Simulation summary

crystal  symmetry  case  functional  result  measured
ordered Zn0.75Hg0.25Se  P-43m  -  GGA-PBEsol  mean coefficient of linear thermal expansion at room temperature 6.642 ppm/°C; average Grüneisen parameter at room temperature 0.741; C_P(T = 300 K) 47.88 J/(mol K); S at 298.15 K 79.08 J/(mol K)  -
ordered Si0.25Ge0.75O2  Immm  -  GGA-PBEsol  mean coefficient of linear thermal expansion at room temperature 5.294 ppm/°C; average Grüneisen parameter at room temperature 1.236; C_P(T = 300 K) 50.07 J/(mol K); S at 298.15 K 37.89 J/(mol K)  -
ordered Al0.75In0.25  Pm-3m  -  GGA-PBEsol  mean coefficient of linear thermal expansion at room temperature 26.68 ppm/°C; average Grüneisen parameter at room temperature 2.436; C_P(T = 300 K) 25.48 J/(mol K); S at 298.15 K 37.26 J/(mol K)  -
PbTaO4  C2/c  -  PET-MAD, harmonic, at constant volume, on a structure that the potential relaxed and DFT didn't  harmonic heat capacity at 298 K by a learned potential 118.2 J/(mol K)  -
altaite (lead monotelluride) (PbTe)  -  -  GGA-PBE  mean coefficient of linear thermal expansion at room temperature 25.65 ppm/°C; average Grüneisen parameter at room temperature 2.592; C_P(T = 300 K) 52.42 J/(mol K); S at 298.15 K 113.74 J/(mol K)  linear thermal expansion coefficient = 19.6 10⁻⁶/K (300 K, X-ray diffraction), Grüneisen parameter = 2.03 (rocksalt, X-ray diffraction), heat capacity = 50.7 J/(mol K), standard entropy = 110 J/(mol K) (298 K)
bcc vanadium metal (V)  -  at p = 12 GPa  GGA-PBEsol  mean coefficient of linear thermal expansion at room temperature 6.206 ppm/°C; average Grüneisen parameter at room temperature 1.388; C_P(T = 300 K) 24.10 J/(mol K); S at 298.15 K 28.02 J/(mol K)  V (Im-3m) at ambient pressure: Grüneisen parameter = 1.3 (295 K, from tabulated expansion); V (bcc, Im-3m) at ambient pressure: linear thermal expansion coefficient = 8.3 10⁻⁶/K (273 to 373 K), heat capacity = 25 J/(mol K), standard entropy = 28.9 J/(mol K) (298 K)
Cu5ZnAl3  P-62m  -  PBEsol, quasi-harmonic to first order, at constant pressure  PBEsol specific heat at constant pressure at room temperature 216.9 J/(mol K)  -
La6Pd13Cd4  Im-3m  -  r2SCAN, quasi-harmonic to first order, at constant pressure, with the electrons' part, if any  heat capacity at constant pressure at room temperature (r2SCAN) 580 J/(mol K)  -
hcp titanium (Ti)  -  -  GGA-PBEsol  min. optical phonon freq. at Γ (imag. as negative) 127.7 cm^-1; mean coefficient of linear thermal expansion at room temperature 7.257 ppm/°C; average Grüneisen parameter at room temperature 1.087; C_P(T = 300 K) 24.31 J/(mol K); S at 298.15 K 31.73 J/(mol K)  linear thermal expansion coefficient = 8.41 10⁻⁶/K (α, 293 K), Grüneisen parameter = 1.18, heat capacity = 25.3 J/(mol K) (α (hcp), 273 to 373 K), standard entropy = 30.7 J/(mol K) (298.15 K, evaluated compilation)
LiPd2H2  I4/mmm  element: H  a learned potential, harmonic, at constant volume, on a structure that the potential relaxed and DFT didn't  harmonic heat capacity at 298 K by a learned potential 89.5 J/(mol K)  -
Cu2P2SeS  P21  -  a learned potential, harmonic, at constant volume, on a structure that the potential relaxed and DFT didn't  harmonic heat capacity at 298 K by a learned potential 132.0 J/(mol K)  -
CaTiN2  Pmmn  -  a learned potential, harmonic, on a structure that the potential relaxed and DFT didn't  first phononic band gap edge ratio from a machine-learned interatomic potential (upper/lower, 1 when there is no gap) 1; zero-point energy from a machine-learned potential 70.2 meV per atom; vibrational entropy at 298 K by a learned potential 71.6 J/(mol K)  -